According to r²SCAN+rVV10, graphite (C) (P63/mmc) (-1% biaxial strain in the (0001) plane) has a V/N of 8.5 Å³ per atom. In the lab, unstrained C (P63/mmc) shows a volume of 8.82 Å³/atom (diffraction).

At the vdW-DF-cx level, anatase hafnium dioxide (I4_1/amd) shows a V/N of 14.0 Å³ per atom. In the lab, HfO2 (P21/c) shows a volume of 11.53 Å³/atom (diffraction).

At the r2SCAN meta-GGA level, monoclinic Cd3C4O11 (C2) shows a V/N of 11.6 Å³ per atom.

At the r²SCAN+D3(BJ) level, aluminium nitride shows a V/N of 10.3 Å³ per atom. In the lab, it shows a volume of 10.43 Å³/atom (diffraction).

At the r2SCAN meta-GGA level, hexagonal WTa2CN2 (P-6m2) shows a V/N of 10.8 Å³ per atom.

According to DFT-LDA, Sr2MoWO8 (I-4) has a V/N of 13.9 Å³ per atom.

At the r2SCAN meta-GGA level, tetragonal InCsH4 (I-42m) shows a V/N of 24.8 Å³ per atom.

According to DFT (PBE), cubic RhTi3 (Pm-3n) has a V/N of 15.8 Å³ per atom.

At the r2SCAN meta-GGA level, α-titanium (P6_3/mmc) shows a V/N of 17.3 Å³ per atom. When it is measured, the volume is 17.66 Å³/atom (diffraction).

According to PET-OMAD-S+D3(BJ) (machine-learned potential), monoclinic ordered Sn0.5Ge0.5Sb2Se4 (Cm) has a V/N of 24.4 Å³ per atom.

According to PW91, hexagonal Pt5Ca (P6/mmm) has a V/N of 18.5 Å³ per atom.

According to DFT (PBEsol), Li4SnS4 (P-421c) has a V/N of 18.4 Å³ per atom.

At the r²SCAN+rVV10 level, triclinic CuRb3Cl5 (P-1) shows a V/N of 27.4 Å³ per atom.

At the r2SCAN meta-GGA level, rock-salt PbSe (Fm-3m) (+1.2% uniaxial strain along [001]) shows a V/N of 29.7 Å³ per atom. When unstrained PbSe (Fm-3m) is measured, the volume is 28.45 Å³/atom (120 K, diffraction).

At the r2SCAN meta-GGA level, trigonal InCdLiS2 (P3m1) shows a V/N of 23.4 Å³ per atom.

At the HSE06 hybrid DFT level, trigonal MgBa2H6 (P-3m1) shows a V/N of 14.0 Å³ per atom.